Computed values

Task: estimate the PBE result for hcp Re in P63/mmc (+2.4% equibiaxial strain in (0001), other strain components zero) (remark: doubtful).
Answer: average Fermi velocity 4.405 10⁵ m/s

Q: What does revTPSS give for ZnPdMg2 in P4/mmm (+1% axial strain in the [001] direction) (remark: doubtful)?
A: The average Fermi velocity is 9.380 10⁵ m/s.

Task: estimate the rev-vdW-DF2 result for AgCu2Al in P-6m2 (on the lattice of AgCu2Sn) (remark: doubtful).
Answer: average Fermi velocity 9.299 10⁵ m/s

Q: What does PBEsol give for Al3Ag in R-3m (at the lattice parameters of NiAl3) (remark: doubtful)?
A: The average Fermi velocity is 9.352 10⁵ m/s.

Q: What does rev-vdW-DF2 give for cubic ReO3 in Pm-3m?
A: The average Fermi velocity is 8.357 10⁵ m/s, the Drude plasma energy ħω_p averaged over directions is 5.604 eV and the mean ρ0 × λ over crystal directions is 13.31 10⁻¹⁶ Ω m².
Experiment gives it a plasma energy of 5.5 eV.

Q: What does SCAN give for IrRu in P-6m2 (remark: doubtful)?
A: The average Fermi velocity is 5.902 10⁵ m/s.

Q: What does PBEsol give for AlAu2Ti in Fm-3m (remark: doubtful)?
A: The average Fermi velocity is 4.245 10⁵ m/s.

Q: What does r2SCAN give for Cu2TaZr in P-6m2 (remark: doubtful)?
A: The average Fermi velocity is 3.423 10⁵ m/s.

Task: estimate the RPBE+SOC result for AlZn in Fd-3m.
Answer: average Fermi velocity 13.10 10⁵ m/s

Q: What does AM05 give for TaAgPtRu in F-43m?
A: The average Fermi velocity is 4.745 10⁵ m/s.

Task: estimate the r2SCAN result for Cu2AgNi in P4/mmm (remark: doubtful).
Answer: average Fermi velocity 4.677 10⁵ m/s

Q: What does PBE give for Al2TaTi in P4/mmm (remark: doubtful)?
A: The average Fermi velocity is 3.776 10⁵ m/s.

Task: estimate the r2SCAN result for L12 AgAu3 in Pm-3m.
Answer: average Fermi velocity 10.42 10⁵ m/s, Drude plasma energy ħω_p averaged over directions 8.315 eV and mean ρ0 × λ over crystal directions 9.505 10⁻¹⁶ Ω m²

Task: estimate the optB88-vdW result for CrB-type YSi (remark: doubtful).
Answer: average Fermi velocity 4.340 10⁵ m/s

Q: What does PBEsol+SOC give for hcp La in P63/mmc (ε_biax = -0.75% in the (10-10) plane) (remark: doubtful)?
A: The average Fermi velocity is 2.868 10⁵ m/s.

Task: estimate the LDA result for beta-CuPd (ε_biax = -1.5% in the (110) plane).
Answer: average Fermi velocity 3.783 10⁵ m/s

Q: What does optB88-vdW give for CaSn in Cmcm (remark: doubtful)?
A: The average Fermi velocity is 3.950 10⁵ m/s.

Q: What does LDA give for CrB-type CaSi in Cmcm (at 4 GPa) (remark: doubtful)?
A: The average Fermi velocity is 3.402 10⁵ m/s.

Task: estimate the rSCAN result for PtAg in P-3m1 (at the lattice parameters of AgAl) (remark: doubtful).
Answer: average Fermi velocity 4.234 10⁵ m/s

Task: estimate the PBE result for InSnAu2 in P3m1.
Answer: average Fermi velocity 10.08 10⁵ m/s

Task: estimate the revPBE+D3(BJ) result for AgCuSn2 in P3m1 (remark: doubtful).
Answer: average Fermi velocity 9.078 10⁵ m/s

Task: estimate the r2SCAN result for Al3Rh in P-6m2 (remark: doubtful).
Answer: average Fermi velocity 5.784 10⁵ m/s

Q: What does PBEsol give for Al2Hf in P6/mmm?
A: The average Fermi velocity is 5.902 10⁵ m/s, the VRH shear modulus G is 65.52 GPa, the VRH Young's modulus is 165.6 GPa, the stiffness matrix element C11 is 186.7 GPa, the stiffness matrix element C12 is 84.01 GPa and the stiffness matrix element C13 is 76.44 GPa.

Q: What does PBEsol give for B2 W0.5Mo0.5 (remark: doubtful)?
A: The average Fermi velocity is 5.947 10⁵ m/s.